First-principles data

With r²SCAN, we obtain for ZnCd3STe3 (R3m) ((11-20) in-plane biaxial strain of -3%) an average volume per atom of 30.0 Å³ per atom. With r2SCAN+rVV10, we obtain for C14H20N6O8S2Zn (P-1) an average volume per atom of 9.7 Å³ per atom. In experiments on Ba3Cr2O8 (R-3m), the volume is 15.74 Å³/atom (diffraction). With HSE06+D3, we obtain for Ba3Cr2O8 (R-3m) an average volume per atom of 15.2 Å³ per atom. Calculations on Ga2CrS4 (P-1) with r2SCAN+rVV10 yield an average volume per atom of 20.1 Å³ per atom. With SOGGA, we obtain for Pd3SnSe5 (R3) an average volume per atom of 19.3 Å³ per atom. With r²SCAN, we obtain for Sr2Y2Ge2O (I4/mmm) an average volume per atom of 25.5 Å³ per atom. With BLYP, we obtain for SnAg2SrSi (I4mm) an average volume per atom of 25.0 Å³ per atom. Calculations on Sc2Cu2Ge3 (Cmcm) with r²SCAN yield an average volume per atom of 16.4 Å³ per atom. In the lab, unstrained Eu2PBr (R-3m) shows a volume of 30.39 Å³/atom (diffraction). With PBEsol, we obtain for Eu2PBr (R-3m) (uniaxial strain ε = -1% along [11-20]) an average volume per atom of 26.4 Å³ per atom. As measured, ZnTe (P63mc) has a volume of 27.59 Å³/atom (diffraction). Calculations on wurtzite ZnTe with PET-OMat-S+D3(BJ) (machine-learned potential) yield an average volume per atom of 28.2 Å³ per atom. With MACE-MPA-0 (machine-learned potential), we obtain for TaCrSrBaO6 (F-43m) (P = 6 GPa) (remark: not the ground state) an average volume per atom of 12.8 Å³ per atom. Measurements on CaSi (Cmcm) find a volume of 24.22 Å³/atom (diffraction). With r²SCAN, we obtain for CaSi (Pnma) (non-spin-polarized) an average volume per atom of 23.6 Å³ per atom. With r²SCAN, we obtain for FeNi9Ge2 (P4/mmm) an average volume per atom of 11.0 Å³ per atom. Calculations on Y2Be2B2O10H4 (P21) with r²SCAN yield an average volume per atom of 8.1 Å³ per atom. Calculations on Rh2GeS5 (C2) with r2SCAN+rVV10 yield an average volume per atom of 19.3 Å³ per atom. With HSE06, we obtain for Hg2Zn3MgTe6 (C2) ((001) in-plane biaxial strain of -0.8%) an average volume per atom of 31.5 Å³ per atom. Calculations on Ni4Co (I4/mmm) with LDA yield an average volume per atom of 10.0 Å³ per atom. Calculations on KCo5Se8 (C2/m) with r²SCAN yield an average volume per atom of 18.8 Å³ per atom. Calculations on NpBaLiO5 (C2/c) with r²SCAN yield an average volume per atom of 16.1 Å³ per atom. Calculations on V3Zn3N (Fd-3m) with r²SCAN yield an average volume per atom of 11.9 Å³ per atom. Calculations on Ti2NbSi2 (P4/mbm) (-3% uniaxial strain along [110]) with OFR2 yield an average volume per atom of 15.0 Å³ per atom. With r²SCAN, we obtain for Be2Mo2Ta (P4/mbm) an average volume per atom of 12.9 Å³ per atom. With r²SCAN, we obtain for Mg5Y3 (Cmmm) an average volume per atom of 26.4 Å³ per atom. Calculations on WPt2 (I4/mmm) with r2SCAN-L yield an average volume per atom of 15.8 Å³ per atom.